beta-NaFeO2-type MgSiN₂, start: r²SCAN by G0W0 from r²SCAN → minimum direct gap from r²SCAN-based G₀W₀ 6.73 eV, energy difference between the lowest direct and fundamental quasiparticle gaps (G₀W₀, r²SCAN starting point) 0.45 eV; vs measured: MgSiN2 (Pna21): smallest direct gap 6.35 eV (film, optical transmittance)
ZnSiCl in P-3m1, start: r²SCAN by G0W0 from r²SCAN → minimum direct gap from r²SCAN-based G₀W₀ 1.86 eV, energy difference between the lowest direct and fundamental quasiparticle gaps (G₀W₀, r²SCAN starting point) 0.00 eV
Sn₅Sb₂Te₈ in P-3m1, start: r²SCAN by G0W0 from r²SCAN → minimum direct gap from r²SCAN-based G₀W₀ 0.45 eV, energy difference between the lowest direct and fundamental quasiparticle gaps (G₀W₀, r²SCAN starting point) 0.13 eV
Ba₃GeO₅ in I4/mcm by G0W0 from r²SCAN → minimum direct gap from r²SCAN-based G₀W₀ 5.20 eV, energy difference between the lowest direct and fundamental quasiparticle gaps (G₀W₀, r²SCAN starting point) 0.00 eV
HgVO3 in C2/m by G0W0 from r²SCAN → minimum direct gap from r²SCAN-based G₀W₀ 3.83 eV, energy difference between the lowest direct and fundamental quasiparticle gaps (G₀W₀, r²SCAN starting point) 0.42 eV
ordered Cs₀.₅Li₀.₅Si in Fd-3m, start: r²SCAN by G0W0 from r²SCAN → minimum direct gap from r²SCAN-based G₀W₀ 1.59 eV, energy difference between the lowest direct and fundamental quasiparticle gaps (G₀W₀, r²SCAN starting point) 0.00 eV
BaSiB2O6 in P1, start: r²SCAN by G0W0 from r²SCAN → minimum direct gap from r²SCAN-based G₀W₀ 8.96 eV, energy difference between the lowest direct and fundamental quasiparticle gaps (G₀W₀, r²SCAN starting point) 0.12 eV
NaNbOCl4 in C2 by G0W0 from r²SCAN → minimum direct gap from r²SCAN-based G₀W₀ 4.78 eV, energy difference between the lowest direct and fundamental quasiparticle gaps (G₀W₀, r²SCAN starting point) 0.06 eV
Cs3AgC4 in R-3m by G0W0 from r²SCAN → minimum direct gap from r²SCAN-based G₀W₀ 5.02 eV, energy difference between the lowest direct and fundamental quasiparticle gaps (G₀W₀, r²SCAN starting point) 0.25 eV
potassium indium bromide K₄InBr₅ in I4/m, start: r²SCAN by G0W0 from r²SCAN → minimum direct gap from r²SCAN-based G₀W₀ 5.07 eV, energy difference between the lowest direct and fundamental quasiparticle gaps (G₀W₀, r²SCAN starting point) 0.00 eV
PtTiO4 in Cmmm by G0W0 from r²SCAN → minimum direct gap from r²SCAN-based G₀W₀ 1.22 eV, energy difference between the lowest direct and fundamental quasiparticle gaps (G₀W₀, r²SCAN starting point) 0.00 eV
B1 BaSe, start: r²SCAN by G0W0 from r²SCAN → minimum direct gap from r²SCAN-based G₀W₀ 3.81 eV, energy difference between the lowest direct and fundamental quasiparticle gaps (G₀W₀, r²SCAN starting point) 0.22 eV; vs measured: smallest direct gap 3.66 eV (NaCl structure, 2 K, at X)
lithium aluminum oxide LiAlO₂ in Pna2₁, start: r²SCAN by G0W0 from r²SCAN → minimum direct gap from r²SCAN-based G₀W₀ 8.73 eV, energy difference between the lowest direct and fundamental quasiparticle gaps (G₀W₀, r²SCAN starting point) 0.23 eV
Tl₃PS₄ in I-43m, start: r²SCAN by G0W0 from r²SCAN → minimum direct gap from r²SCAN-based G₀W₀ 2.93 eV, energy difference between the lowest direct and fundamental quasiparticle gaps (G₀W₀, r²SCAN starting point) 0.04 eV; vs measured: Tl3PS4 (Pnma): band gap 2.2 eV (from P K emission and absorption edges, error 0.3 eV, X-ray emission and absorption)
wurtzite InP in P63mc, start: r²SCAN by G0W0 from r²SCAN → minimum direct gap from r²SCAN-based G₀W₀ 1.46 eV, energy difference between the lowest direct and fundamental quasiparticle gaps (G₀W₀, r²SCAN starting point) 0.00 eV; vs measured: InP (P63mc): band gap 1.42 eV (nanostructure, 300 K, photoluminescence)
Lu₂O₆S in C2/c by G0W0 from r²SCAN → minimum direct gap from r²SCAN-based G₀W₀ 8.14 eV, energy difference between the lowest direct and fundamental quasiparticle gaps (G₀W₀, r²SCAN starting point) 0.06 eV
AgCN in R3m, start: r²SCAN by G0W0 from r²SCAN → minimum direct gap from r²SCAN-based G₀W₀ 5.91 eV, energy difference between the lowest direct and fundamental quasiparticle gaps (G₀W₀, r²SCAN starting point) 0.41 eV
scandium sulfide Sc₂S₃ in Fddd, start: r²SCAN by G0W0 from r²SCAN → minimum direct gap from r²SCAN-based G₀W₀ 2.53 eV, energy difference between the lowest direct and fundamental quasiparticle gaps (G₀W₀, r²SCAN starting point) 0.03 eV; vs measured: band gap 2.8 eV